HSE06 predicts that AlB2-type NbB2 (No. 191) (remark: doubtful: it includes the strain energy of another functional's geometry) has a heat of formation of -0.81 eV atom⁻¹. As measured, it has a formation enthalpy of -219 kJ/mol (298 K, calorimetry).

optB88-vdW predicts that YZrB4 (No. 191) (1/1 SL) has a heat of formation of -0.90 eV atom⁻¹.

HSE06 predicts that TiV4Mo (No. 216) has a heat of formation of -0.03 eV atom⁻¹.

r2SCAN predicts that Fe3Pt4Cu2 (No. 12) has a heat of formation of -0.27 eV atom⁻¹.

r2SCAN gives Rb2AuSn (I-4c2) a heat of formation of -0.31 eV atom⁻¹.

r²SCAN+U+rVV10 gives NiSb3O6 (No. 1) a heat of formation of -1.45 eV atom⁻¹.

r2SCAN predicts that Ba2Lu2O5 (No. 123) has a heat of formation of -3.34 eV atom⁻¹.

r²SCAN+rVV10 predicts that SrAl2Te4 (No. 125) has a heat of formation of -1.00 eV atom⁻¹.